Computed values

| crystal | space group | method | estimated spectral width of each of the two luminescence bands of trivalent cerium at room temperature [meV] |
|---|---|---|---|
| Lu2SCl4 | Pnna | an estimate of Ce³⁺'s light (PBEsol ΔSCF and a learned potential's force constants) | 230 |